DFT results

Sr3IrO6 (R-3) by r2SCAN with spin–orbit coupling => MAE/V 6.46 MJ/m³, MAE 6.4 meV per magnetic atom
Al1 Fe1 Ir1 Ta1 (F4̄3m) by r2SCAN with spin–orbit coupling => MAE/V -3.62 MJ/m³, MAE -1.3 meV per magnetic atom
Lu2 Mn1 O2 Se2 (P4̄m2) by r2SCAN with spin–orbit coupling => MAE/V -0.15 MJ/m³, MAE -0.12 meV per magnetic atom
ThCr2Si2-type SrCo₂P₂ (I4/mmm) by r2SCAN with spin–orbit coupling => MAE/V -0.31 MJ/m³, MAE -0.079 meV per magnetic atom, spin-only magnetisation 0.16 T
Fe2Co5 (P-1) by r2SCAN with spin–orbit coupling => MAE/V 0.20 MJ/m³, MAE 0.014 meV per magnetic atom, μ₀H_K 0.22 T, magnetic hardness parameter 0.22, theoretical maximum energy product 354 kJ/m³, spin-only magnetisation 2.27 T
Cr1 In1 Mn1 O4 (Imma) by r2SCAN with spin–orbit coupling => MAE/V 0.099 MJ/m³, MAE 0.026 meV per magnetic atom
Mn1 Pd4 Zn1 (C2/m) by r2SCAN with spin–orbit coupling => MAE/V 0.071 MJ/m³, MAE 0.039 meV per magnetic atom
TiV5Ga2 (P-4m2) by r2SCAN with spin–orbit coupling => MAE/V 0.11 MJ/m³, spin-only magnetisation 0.15 T
Cr2 Ga1 Na3 O6 (C2/m) by r2SCAN with spin–orbit coupling => MAE/V 0.23 MJ/m³, MAE 0.087 meV per magnetic atom
Fe2 Pd5 Pt5 (C2/m) by r2SCAN with spin–orbit coupling => MAE/V 4.21 MJ/m³, MAE 2.3 meV per magnetic atom, μ₀H_K 16 T, magnetic hardness parameter 3.37, theoretical maximum energy product 93 kJ/m³, spin-only magnetisation 0.68 T
B4 Cr1 Mg1 (P6/mmm) by r2SCAN with spin–orbit coupling => MAE/V 0.20 MJ/m³, MAE 0.067 meV per magnetic atom
Br1 I3 Mn2 (P3m1) by r2SCAN with spin–orbit coupling => MAE/V -0.29 MJ/m³, MAE -0.17 meV per magnetic atom
Cr1 Cu5 Ga2 (P4/mmm) by r2SCAN with spin–orbit coupling => MAE/V 0.13 MJ/m³, MAE 0.085 meV per magnetic atom
Co5 Li7 O12 (P1̄) by r2SCAN with spin–orbit coupling => MAE/V 0.41 MJ/m³, MAE 0.24 meV per magnetic atom
VCoIr (P63/mmc) by r2SCAN with spin–orbit coupling => MAE/V 14.8 MJ/m³, MAE 1.7 meV per magnetic atom
Co1 Fe2 (C2/m) by r2SCAN with spin–orbit coupling => MAE/V 0.053 MJ/m³, MAE 0.0038 meV per magnetic atom, μ₀H_K 0.054 T, magnetic hardness parameter 0.10, theoretical maximum energy product 103 kJ/m³, spin-only magnetisation 2.48 T; vs observed: Co1 Fe2 (phase not stated): saturation magnetisation 2.43 T (298 K, saturation induction, approximate composition)
Co1 Rh1 Y2 (P4/mmm) by r2SCAN with spin–orbit coupling => MAE/V 0.38 MJ/m³, MAE 0.19 meV per magnetic atom
FeNi4Cu3 (I4/mmm) by r2SCAN with spin–orbit coupling => MAE/V -0.82 MJ/m³, MAE -0.091 meV per magnetic atom, spin-only magnetisation 0.69 T
Fe1 Pt3 (Pmmn) by r2SCAN with spin–orbit coupling => MAE/V 2.61 MJ/m³, MAE 0.96 meV per magnetic atom, μ₀H_K 7.3 T, magnetic hardness parameter 2.02, theoretical maximum energy product 161 kJ/m³, spin-only magnetisation 0.90 T; vs observed: Fe0.25Pt0.75 (alloy, Fm-3m): saturation moment per atom 0.94 μB (4.2 K, magnetization); Fe1 Pt3 (chemically disordered, Fm-3m): magnetic anisotropy constant 0.006 MJ/m³ (film, uniaxial Ku, disordered by ion irradiation)
Ga1 Ni14 Sn1 (P4/mmm) by r2SCAN with spin–orbit coupling => MAE/V 0.18 MJ/m³, MAE 0.017 meV per magnetic atom, μ₀H_K 0.86 T, magnetic hardness parameter 0.90, theoretical maximum energy product 56 kJ/m³, spin-only magnetisation 0.53 T
Ru5 Ta1 V4 (P4/mmm) by r2SCAN with spin–orbit coupling => MAE/V 0.060 MJ/m³, MAE 0.026 meV per magnetic atom, spin-only magnetisation 0.13 T
Cr1 Pd1 Rh2 (R3̄m) by r2SCAN with spin–orbit coupling => MAE/V 0.10 MJ/m³, MAE 0.034 meV per magnetic atom
HgCr2Se3S (Imm2) by r2SCAN with spin–orbit coupling => MAE/V 0.012 MJ/m³, MAE 0.0059 meV per magnetic atom, spin-only magnetisation 0.46 T
Cr1 Mn1 S4 (P2/m) by r2SCAN with spin–orbit coupling => MAE/V 0.058 MJ/m³, MAE 0.020 meV per magnetic atom, μ₀H_K 0.27 T, magnetic hardness parameter 0.50, theoretical maximum energy product 59 kJ/m³, spin-only magnetisation 0.54 T